DFT results

Formula; Symmetry; Case; Method; Remark; Result; lab value
Nd2WO6 (neodymium oxytungstate); C2/c; -; DFT (r2SCAN); -; conduction-band effective mass 3.70 m_0; -
Rb2HCl; R-3m; -; r2SCAN+rVV10; -; valence-band separation Ev1 − Ev2 2.06 eV; -
Pb2OF2; P42/nmc; -; DFT (r2SCAN); -; "mean Bader effective charge QB of Pb 1.43 e; mean Bader effective charge QB of O -1.22 e; mean Bader effective charge QB of F -0.82 e"; -
V2O5 (vanadium(V) oxide); C2/m; electron carriers; r2SCAN + SOC; -; "Seebeck coefficient (1e+18 cm⁻³ doping, 900 K) -779 uV/K; Seebeck coefficient (1e+19 cm⁻³ doping, 900 K) -581 uV/K; Seebeck coefficient (1e+20 cm⁻³ doping, 900 K) -383 uV/K; Seebeck coefficient (1e+21 cm⁻³ doping, 900 K) -188 uV/K"; -
Al2NiDy; Cmcm; -; DFT (r2SCAN); -; mean atomic volume 18 A^3/atom; -
Cu6GeO8; Fm-3m; at 6 GPa; rMS-RPBEl; -; computed bandgap energy 0.0 eV; -
AlGa2AsS3; Cm; -; DFT (LDA); -; "directional harmonic mean hole mass ⟨1/mh*⟩⁻¹ 0.499 m_0; Γ-point frequency of the computational cell's topmost phonon branch 502.9 cm^-1"; -
GaNi2FeN; P4/mmm; -; DFT (r2SCAN); -; "reflectance at 450 nm 43 %; reflectance at 550 nm 39 %; reflectance at 633 nm 44 %; reflectance at 650 nm 44 %"; -
Sc2H3P3O9; P63/m; -; DFT (r2SCAN); -; "rigidity modulus 14.4 GPa; Young's modulus 34.7 GPa; transverse contraction ratio 0.21; ρ 2.34 g/cc; bulk modulus B 16.1 GPa; AU 4.3"; -
InSn2Te3; P-3m1; -; DFT (LDA); -; mean density of states in a window of roughly ±0.2 eV centred on EF 0.410 states/eV per atom; -
CaS3; Aea2; on the lattice of SrS3; PET-OMAD-S (machine-learned potential); -; softest optical mode frequency at q = 0 (negative if unstable) -49.31 cm^-1; -
Ag2LiSi; Fm-3m; -; hybrid DFT (HSE06); -; softest optical mode frequency at q = 0 (negative if unstable) 98.10 cm^-1; -
monoclinic hafnia; -; pair made of strontium replacing hafnium and an interstitial fluorine atom; hybrid DFT (HSE06); "Sr_Hf–F_i(0) can rearrange into a lower defect; the host may rearrange around Sr_Hf–F_i(0); Sr_Hf–F_i can rearrange into a lower defect"; defect magnetic moment μ in the q = 0 state 1 μ_B; -
SrSnO3 (strontium stannate); Imma; (011) surface plane, top layer O, then Sn, from the bulk band edges; DFT (r2SCAN); -; CBM depth below vacuum 5.2 eV; -
HfTiW4N2; P21/m; 2 + 2 superlattice; TPSS; doubtful: it includes the strain energy of another functional's geometry; formation energy from the elements -0.8 eV per atom; -
Al2S3 (aluminium sulfide); Cm; -; hybrid DFT (HSE06); -; avg. NN distance at the Al site (4 neighbors) 2.267 Å; -
Mg30CoTiO32; P4/mmm; -; r2SCAN+U; -; conduction-band effective mass 16.00 m_0; -
AgRh2Ru; P3m1; -; MACE-MPA-0 (machine-learned potential); -; "C44 55.08 GPa; ν (Hill average) 0.316; isotropic aggregate VP 5.101 km s⁻¹; transverse wave speed cT in a polycrystalline solid 2.645 km s⁻¹; Debye temperature from elastic constants 358.5 K"; -
WMo3Te2S6; P-6m2; -; r2SCAN+rVV10; -; "reflectance at 450 nm 47 %; reflectance at 550 nm 39 %; reflectance at 633 nm 39 %; reflectance at 650 nm 39 %"; -
Al5Rh6Hf; Cmmm; -; DFT (r2SCAN); -; "mean Bader effective charge QB of Hf 1.72 e; mean Bader effective charge QB of Rh -1.92 e; mean Bader effective charge QB of Al 1.96 e"; -
VZrO4; P2/c; bands: r2scan; DFT (r2SCAN); -; "frontier d-band width W 1.51 eV; largest hopping integral in the frontier d bands 0.154 eV; frontier d-level spread 0.76 eV"; -
Ta2Mo2C3; C2/m; -; phonons alone in r2SCAN, at 300 K; -; electronic mean free path ℓ at T = 300 K calculated with r²SCAN 3.3 nm; -
BeZnGe2N4; I-4; vacancy on the nitrogen sublattice; r2SCAN with HSE06 band edges; -; "ZPL (h⁺ capture at q = 0) 2.55 eV; relaxation energy E_rel (hole capture, initial charge 0) 0.54 eV; mean energy of the phonons coupled to hole capture by a centre of charge 0 64 meV; Huang–Rhys factor S (lower bound, hole capture, q = 0) 8.4; classical energy barrier for hole capture by multiphonon emission at charge 0 1.87 eV; emission peak energy for radiative hole capture in charge state 0 2.01 eV"; -
KNO2 (potassium nitrite); Cm; -; DFT (r2SCAN); -; "electric field gradient Vzz at K -0.78 ×10²¹ V/m²; EFG asymmetry (K) 0.47; absolute value of the nuclear quadrupole coupling constant of potassium 1.14 MHz; highest-frequency K NQR line 0.591 MHz; electric field gradient Vzz at N -12.0 ×10²¹ V/m²; EFG asymmetry (N) 0.34"; -
In2YbS4; Cccm; -; DFT (r2SCAN); -; mean atomic volume 24 A^3/atom; -
double perovskite strontium yttrium ruthenate; -; -; DFT (r2SCAN); -; TCW -199 K; Curie-Weiss temperature = -292 K
LiIn; Fd-3m; -; r2SCAN+D3; -; "longitudinal sound speed 3.71 km s⁻¹; speed of sound (shear) 2.05 km s⁻¹; θ_Debye 241 K"; -
CuPtHf; I4mm; -; DFT (r2SCAN); -; "5d orbital population per Hf atom (occupied states) 3.1; normalized first moment of the occupied Hf 5d projected density of states about EF -3.24 eV; 5d orbital population per Pt atom (occupied states) 8.9; normalized first moment of the occupied Pt 5d projected density of states about EF -3.95 eV; 3d orbital population per Cu atom (occupied states) 9.7; normalized first moment of the occupied Cu 3d projected density of states about EF -3.35 eV"; -
TaLu3O7; P-1; electron carriers; r2SCAN + SOC; -; "Seebeck coefficient (1e+18 cm⁻³ doping, 300 K) -654 uV/K; Seebeck coefficient (1e+19 cm⁻³ doping, 300 K) -455 uV/K; Seebeck coefficient (1e+20 cm⁻³ doping, 300 K) -258 uV/K; Seebeck coefficient (1e+21 cm⁻³ doping, 300 K) -78 uV/K"; -
P substituting for Ge or Si at the CoSi2(001)/Si0.5Ge0.5(001) interface; -; 0.81×10¹⁴ per cm²; DFT (r2SCAN); "the contact is strongly strained; an idealized interface; this method failed its lab check"; "E_seg (relative to bulk Si0.5Ge0.5) -1.09 eV; E_seg (relative to bulk CoSi2) -0.63 eV"; -
Mg3Pd4Al7; C2/m; -; DFT (r2SCAN); -; "4d orbital population per Pd atom (occupied states) 9.4; normalized first moment of the occupied Pd 4d projected density of states about EF -4.20 eV; 3p orbital population per Al atom (occupied states) 2.4; normalized first moment of the occupied Al 3p projected density of states about EF -3.63 eV"; -
YCN2F; Cmcm; at 600 K; DFT (r2SCAN); -; "frequency at 50% cumulative lattice thermal conductivity 94 cm^-1; frequency at 90% cumulative lattice thermal conductivity 254 cm^-1"; -